DFT results

Task: estimate the DFT-HSE06 result for Rb2Ag4S3 (C2/m).
Answer: calculated least direct gap 0.94 eV

Task: estimate the DFT-HSE06 result for LiGaS2 (lithium thiogallate) (P2_12_12_1).
Answer: calculated least direct gap 3.99 eV
When LiGaS2 (Pna21) is measured, the optical gap is 4.02 eV (at 80 K, from a Tauc plot of absorption, on a single crystal).

Task: estimate the DFT-HSE06 result for NbTe2Br2 (C2/m).
Answer: calculated least direct gap 0.88 eV

Q: What does DFT-HSE06 give for Zr2SiN3Cl3 (P31m)?
A: The calculated least direct gap is 3.09 eV.

Q: What does DFT-HSE06 give for NaAs4O6Cl (P6/mmm)?
A: The calculated least direct gap is 4.69 eV.

Task: estimate the DFT-r2SCAN result for Sr2CdGe2O7 (C2/c).
Answer: calculated least direct gap 2.94 eV

Task: estimate the DFT-HSE06 result for K2PtF6 (potassium hexafluoroplatinate(IV)) (P-3m1).
Answer: calculated least direct gap 4.88 eV

Task: estimate the r2SCAN+rVV10 result for NiPSe3 (nickel phosphorus triselenide) (C2/m).
Answer: calculated least direct gap 1.29 eV
In experiments on NiPSe3 (C2/m), the optical gap is 1.2 eV.